formula, source, cell volume [Å³]
"HoMnO3 (hexagonal, P63cm, 30 atoms per cell, 298 K, synchrotron powder XRD)", measured, 372.1
"LaFe4P12 (filled skutterudite, Im-3, Z = 2)", measured, 480.3
"NaBrO3 (P213, 20 atoms per cell, gamma-irradiated to 22.49 Mrad, X-ray symmetric focusing camera)", measured, 302.3
"PrO2 (fluorite, Fm-3m, Z = 4, powder, diffraction)", measured, 156.9
"TiCr2 (C36, P63/mmc, Z = 8)", measured, 337.1
"CdH6C2 (P21/c, 36 atoms per cell, 150 K, diffraction)", measured, 401.6
"CrSb (NiAs type, P63/mmc, 4 atoms per cell)", measured, 79.87
"Tb2Ti3Si4 (P41212, Z = 4, diffraction)", measured, 632
"Cu (fcc, Fm-3m, 4 atoms per cell, precise measurement)", measured, 47.24
"Sr(FeSb3)4 (Im-3, 34 atoms per cell, powder X-ray diffraction)", measured, 772.9
"PbZrO3 (cubic, Pm-3m, Z = 1, 573 K)", measured, 71.47
"PbSe (cubic, Fm-3m, Z = 4)", measured, 228.9
"PbH5C4O2Cl (P21/c, Z = 4, 296 K, diffraction)", measured, 587
"ThIn3 (Pm-3m, 4 atoms per cell, diffraction)", measured, 122
"EuIn2P2 (hexagonal Zintl phase, P63/mmc, 10 atoms per cell, 300 K, powder XRD)", measured, 254.9
"PtHg4 (PtHg4 type, body-centered cubic, Im-3m, Z = 2)", measured, 236.1